Simulation summary

r²SCAN gives titanium niobium carbide (Ti5NbC3) (C2/m) a cell volume per atom of 13 Å^3/atom.

optB86b-vdW predicts that intermetallic Mn3Cu (Pm-3m) has a cell volume per atom of 11 Å^3/atom.

rVV10 predicts that C6H8I4Hg2N2 (P-1) has a cell volume per atom of 18 Å^3/atom.

r2SCAN+D3(BJ) gives C22H14N2 (P2_1/c) a cell volume per atom of 9 Å^3/atom. Experiment gives it a volume of 9.59 Å³/atom (293 K, diffraction).

r²SCAN gives intermetallic Mg2ScAl (P4/mmm) a cell volume per atom of 21 Å^3/atom.

r²SCAN gives erbium rhenium carbide (Er12Re5C15) (P-62m) a cell volume per atom of 15 Å^3/atom.

GGA-PBEsol predicts that intermetallic Pt8Zr (I4/mmm) has a cell volume per atom of 15 Å^3/atom.

r²SCAN gives La2MnIn8 (P4/mmm) a cell volume per atom of 26 Å^3/atom.

r2SCAN+U gives iron scandium titanium oxide (Fe2ScTiO6) (R3) a cell volume per atom of 11 Å^3/atom.

r2SCAN+rVV10 gives Ba4N2ClF (R-3m) a cell volume per atom of 25 Å^3/atom.

r²SCAN predicts that lanthanum iron aluminum arsenide (La6Fe9Al4As) (I4/mcm) has a cell volume per atom of 20 Å^3/atom.

r²SCAN gives a random solid solution of Zr(O1−xSx)2 (x = 0.0625) (P2_1/c) a cell volume per atom of 12 Å^3/atom.

r2SCAN+D4 gives CuMnO2 (C2/m) a cell volume per atom of 11 Å^3/atom. When it is measured, the volume is 11.38 Å³/atom (diffraction).

SevenNet-l3i5 (machine-learned potential) predicts that intermetallic ZrCoZnIn (F-43m) has a cell volume per atom of 16 Å^3/atom.

r2SCAN+rVV10 predicts that Al2CS (Pna2_1) has a cell volume per atom of 15 Å^3/atom.

r²SCAN predicts that Ca4MgAu (C2/c) has a cell volume per atom of 34 Å^3/atom.

r²SCAN predicts that hafnium platinum selenide (Hf6PtSe2) (P-62m) has a cell volume per atom of 19 Å^3/atom.

r²SCAN gives nickel tin boride (Ni6Sn2B) (Fm-3m) a cell volume per atom of 12 Å^3/atom.

r2SCAN+rVV10 gives LaCCl (C2/m) a cell volume per atom of 23 Å^3/atom.

r2SCAN+D3(BJ) predicts that selenium (C2/m) (under 6 GPa pressure) (remark: doubtful) has a cell volume per atom of 22 Å^3/atom. Experimentally, Se (P21/c) at ambient pressure has a volume of 30.13 Å³/atom (diffraction).

BEEF-vdW gives intermetallic SrRhSn (P4/nmm) a cell volume per atom of 27 Å^3/atom.

r2SCAN+rVV10 gives rubidium indium arsenide (RbInAs) (C2/m) a cell volume per atom of 33 Å^3/atom.

r2SCAN+SOC predicts that intermetallic Ir8AgAu (P2/m) has a cell volume per atom of 15 Å^3/atom.

GGA-PBEsol gives intermetallic AlHfBi (P4/nmm) a cell volume per atom of 23 Å^3/atom.